{"compound": "ScMg3Pd4BiTe3", "space_group": "#215", "method": "r²SCAN+rVV10", "G-modulus [GPa]": 31, "Young modulus [GPa]": 83}
{"compound": "Hf3Si2/Si(100) metal-semiconductor junction, with Te segregation", "method": "r²SCAN with HSE06 band edges", "remark": "this method failed its lab check", "electron barrier height [eV]": 0.25, "hole barrier height [eV]": 0.87}
{"compound": "Cd2HgTe3(010) surface", "space_group": "#44", "system": "slab thickness = 20.7 Å", "method": "r²SCAN+D3(BJ)-ATM", "surface energy σ [J/m^2]": 0.35}
{"compound": "Ca3Pd12Bi", "space_group": "#123", "method": "r²SCAN", "NN Pd–Bi separation [Å]": 2.86, "NN Pd–Pd separation [Å]": 2.86, "NN Ca–Pd separation [Å]": 2.87}
{"compound": "Fe2Ni", "space_group": "#164", "system": "-2% (11-20) biaxial strain", "method": "PBEsol", "remark": "doubtful", "DOS spin polarization near E_F [%]": -32.58, "strain energy [meV atom⁻¹]": 10.45}
{"compound": "YSc2HfP4", "space_group": "P2/m", "method": "r²SCAN", "n(Y 4d) per atom summed over filled states": 2.2, "n(Sc 3d) per atom summed over filled states": 1.8, "normalized first moment of the occupied Sc 3d projected density of states about E_F [eV]": -3.09, "n(Hf 5d) per atom summed over filled states": 2.9, "n(P 3p) per atom summed over filled states": 4.0, "normalized first moment of the occupied P 3p projected density of states about E_F [eV]": -3.33}
{"compound": "Au2Bi3", "space_group": "#194", "method": "r²SCAN+rVV10", "remark": "metallic, and in good metals electrons carry most of the heat", "Pugh's ratio B/G": 8.77, "longitudinal sound velocity v_L [km/s]": 2.72, "speed of sound (transverse waves) [km/s]": 0.85, "average acoustic velocity [km/s]": 0.97, "Debye temperature T_D [K]": 97, "κ_min [W/m-K]": 0.27}
{"compound": "HgZn2STe2", "space_group": "P3m1", "method": "HSE06", "theoretical largest energy gap near the Fermi level [eV]": 0.499, "theoretical energy gap between occupied and unoccupied states [eV]": 0.499}
{"compound": "Ca3Ag2Zn2Sb4", "space_group": "#164", "method": "r²SCAN+rVV10", "principal EFG component V_zz at the Ag site [×10²¹ V/m²]": 14.8, "EFG asymmetry parameter η at the Ag site": 0.00, "principal EFG component V_zz at the Zn site [×10²¹ V/m²]": -0.62, "EFG asymmetry parameter η at the Zn site": 0.00, "Zn quadrupolar coupling magnitude [MHz]": 1.84, "maximum zinc nuclear quadrupole resonance (NQR) frequency [MHz]": 0.551}
{"compound": "Cs2PdS2", "space_group": "#71", "method": "r²SCAN", "ε(0)": 9.2}
{"compound": "Tl4P2O7", "space_group": "#15", "method": "r²SCAN", "n(Tl 6s) per atom summed over filled states": 1.8, "Tl 6s-band center vs. VBM (occupied states) [eV]": -2.55, "n(Tl 6p) per atom summed over filled states": 0.6, "Tl 6p-band center vs. VBM (occupied states) [eV]": -2.64, "n(P 3p) per atom summed over filled states": 1.1, "P 3p-band center vs. VBM (occupied states) [eV]": -5.21}
{"compound": "Mg3La4Y", "space_group": "#123", "system": "Sr(Y) defect, on 1 of 4 sublattice sites", "method": "HSE06", "energy of substitution [eV]": 0.42}
{"compound": "gamma-TiAl", "space_group": "P4/mmm", "system": "-0.5% uniaxial strain along [001]", "method": "TPSS", "density of states N(E) averaged over approximately E_F ± 0.2 eV [states/eV per atom]": 0.885, "average v_F [10⁵ m/s]": 3.738}
{"compound": "Ca3Pd2Au2", "space_group": "#12", "method": "r²SCAN", "avg. Bader vol. (Ca) [Å^3]": 14.0, "avg. Bader vol. (Pd) [Å^3]": 26.2, "avg. Bader vol. (Au) [Å^3]": 30.5}
{"compound": "AlB2-type CrB2", "space_group": "P6/mmm", "method": "r²SCAN", "resistivity–mean free path product along the worst axis [×10⁻¹⁶ Ω m²]": 14.2}
{"compound": "MgRuSi", "space_group": "#69", "method": "r²SCAN", "imaginary part of the dielectric constant due to interband transitions at 3 eV": 15, "imaginary part of the dielectric constant due to interband transitions at 5 eV": 11}
{"compound": "Hf2TaTiCr8", "space_group": "#115", "method": "r²SCAN", "heat of formation [eV per atom]": 0.07}
{"compound": "FeIr4(121) surface", "space_group": "#87", "system": "top layer FeIr4, then FeIr4", "method": "r²SCAN", "surface energy σ [J/m^2]": 2.41}
{"compound": "LaTc4Ge2", "space_group": "#65", "method": "r²SCAN", "plasma energy ħω_p [eV]": 2.84, "Fermi-surface rms average of v_F [×10⁵ m/s]": 3.17, "resistivity–mean free path product (ρλ) [×10⁻¹⁶ Ω m²]": 22.1, "ω_p,min [eV]": 1.31, "maximum plasma frequency [eV]": 3.45, "resistivity × MFP along the best axis [×10⁻¹⁶ Ω m²]": 16.2}
{"compound": "B20 NiSi", "system": "-2% (001) biaxial strain", "method": "PBEsol", "atomic volume [Å³/atom]": 11.1, "lab value": "unstrained NiSi (Pnma): volume = 12.15 Å³/atom (diffraction)"}
{"compound": "Pt2Si(100) (ThH2 structure)–Pd(001) interface", "method": "r²SCAN+rVV10", "work of interfacial separation per unit area [J/m^2]": 3.56, "metal–substrate work of adhesion W_a (not exceeding 2σ_metal) [J/m^2]": 3.56, "wetting angle θ [deg]": 46, "film–substrate separation [Å]": 1.92}
{"compound": "SnTe2S6", "space_group": "C2/m", "method": "HSE06+SOC", "intrinsic S(600 K) along the σ_max axis [μV/K]": -642, "intrinsic S(900 K) along the σ_max axis [μV/K]": -402, "intrinsic Seebeck coefficient along the second most conductive axis at 600 K [μV/K]": -340, "intrinsic Seebeck coefficient along the second most conductive axis at 900 K [μV/K]": -175, "S (undoped, third-best conducting axis, 600 K) [μV/K]": -121, "S (undoped, third-best conducting axis, 900 K) [μV/K]": 24}
{"compound": "Fe2B/GaN(0001) metal-semiconductor junction", "method": "r²SCAN with HSE06 band edges", "remark": "this method failed its lab check", "electron barrier height [eV]": 1.31, "hole barrier height [eV]": 1.84}
{"compound": "YNi3Ga2", "space_group": "#191", "method": "r²SCAN", "pressure coefficient of the highest-frequency mode [cm-1/GPa]": 5.0, "Grüneisen parameter of the highest-frequency mode": 2.38, "γ_min for phonon modes with ω ≥ 50 cm-1": 0.8, "elastic bulk modulus [GPa]": 138}